Q: What does r²SCAN+U give for SrNiRu2O8 (C2/m)?
A: The energy of formation is -1.43 eV/atom.

Q: What does r²SCAN+rVV10 give for Br5CuPr4 (C2/m)?
A: The energy of formation is -1.52 eV/atom.

Q: What does r²SCAN give for CuSi2V (I4/mmm)?
A: The energy of formation is -0.16 eV/atom.

Task: estimate the LDA result for NiSc (Pm-3m).
Answer: energy of formation -0.53 eV/atom
As measured, it has a formation enthalpy of -89.4 kJ/mol (powder, direct synthesis calorimetry).